{"compound": "AgAl4", "space_group": "R-3m, rhombohedral", "system": "-3.6% strain along [1-100], no Poisson relaxation", "method": "hybrid DFT (HSE06)", "computed band gap Eg [eV]": 0.00}
{"compound": "C8H12N4", "space_group": "P-1, triclinic", "method": "Hartree-Fock", "computed band gap Eg [eV]": 13.65}
{"compound": "NiAl4Sn", "space_group": "P4/mmm, tetragonal", "method": "LAK", "computed band gap Eg [eV]": 0.00}
{"compound": "Na2Li2SrP2", "space_group": "R-3m, rhombohedral", "method": "hybrid DFT (HSE06)", "computed band gap Eg [eV]": 1.81}
{"compound": "V3C2Si", "space_group": "P6_3/mmc, hexagonal", "method": "DFT-PBEsol", "computed band gap Eg [eV]": 0.00}
{"compound": "cobalt orthogermanate (Co2GeO4)", "space_group": "R-3m, rhombohedral", "lab value": "Co2GeO4 (Fd-3m): optical gap = 3.16 eV (at an unstated temperature, by diffuse reflectance spectroscopy)", "method": "r²SCAN+U", "computed band gap Eg [eV]": 2.32}
{"compound": "copper cadmium germanium sulfide (Cu2CdGeS4)", "space_group": "Pc, monoclinic", "lab value": "Cu2CdGeS4 (orthorhombic, Pmn21): band gap = 2.05 eV", "method": "DD-r²SCANH with spin-orbit coupling", "computed band gap Eg [eV]": 1.63}
{"compound": "CaAuZn2Sn", "space_group": "I4mm, tetragonal", "system": "lattice fixed to that of CaAuZn2Ge", "method": "HSE12s", "computed band gap Eg [eV]": 0.00}
{"compound": "Hf2TiTe6", "space_group": "P-3m1", "system": "+2% biaxial strain in the (0001) plane", "method": "HSE12s+SOC", "computed band gap Eg [eV]": 0.00}
{"compound": "CaCu2SiSe4", "space_group": "I-42m", "system": "on the lattice of CaCu2SiS4", "method": "evGW0@r²SCAN", "remark": "doubtful: the k-mesh, or the interpolation on it, may be too coarse", "computed band gap Eg [eV]": 1.95}
{"compound": "vanadium diselenide (VSe2)", "space_group": "P-6m2, hexagonal", "method": "hybrid DFT (HSE06)", "computed band gap Eg [eV]": 0.63}
{"compound": "InAl3P3As", "space_group": "Cm, monoclinic", "system": "(010) surface, 9.9 Å thick", "method": "hybrid DFT (HSE06)", "computed band gap Eg [eV]": 1.69}
{"compound": "bismuth iron garnet (Bi3Fe5O12)", "space_group": "Ia-3d, cubic", "method": "hybrid DFT (HSE06)", "computed band gap Eg [eV]": 3.19}
{"compound": "cubic perovskite CsCaCl3", "space_group": "Pm-3m", "method": "r²SCANh", "computed band gap Eg [eV]": 6.87}
{"compound": "CaPtO3", "space_group": "R-3", "method": "hybrid DFT (HSE06)", "computed band gap Eg [eV]": 3.43}
{"compound": "FeAsS4", "space_group": "C2/m, monoclinic", "method": "r²SCAN+rVV10", "remark": "not the ground state; doubtful: the gap is so narrow that the bands may be crossed or inverted", "computed band gap Eg [eV]": 0.03}
{"compound": "Mg2CdZn2S5", "space_group": "Imm2, orthorhombic", "method": "an optimally tuned hybrid with spin-orbit coupling", "computed band gap Eg [eV]": 3.90}
{"compound": "Sn3Cd3Se5Te", "space_group": "P4mm, tetragonal", "system": "lattice fixed to that of Sn3Ge3Se5Te", "method": "hybrid DFT (HSE06)", "computed band gap Eg [eV]": 0.00}
{"compound": "Ba2SrO3", "space_group": "Immm, orthorhombic", "method": "DFT (LDA)", "computed band gap Eg [eV]": 1.91}
{"compound": "Ruddlesden-Popper Sr3Fe2O6", "method": "r²SCAN+U", "computed band gap Eg [eV]": 2.31}
{"compound": "Pb7Ge4Si", "space_group": "P3m1, trigonal", "method": "DFT (r2SCAN)", "computed band gap Eg [eV]": 0.00}
{"compound": "KNa2TlF6", "space_group": "R3, rhombohedral", "method": "hybrid DFT (HSE06)", "computed band gap Eg [eV]": 5.46}
{"compound": "Cu6As4S9", "space_group": "P2_1, monoclinic", "method": "hybrid DFT (HSE06)", "computed band gap Eg [eV]": 0.74}
{"compound": "SrSn3S4", "space_group": "Pm, monoclinic", "method": "hybrid DFT (HSE06)", "computed band gap Eg [eV]": 1.14}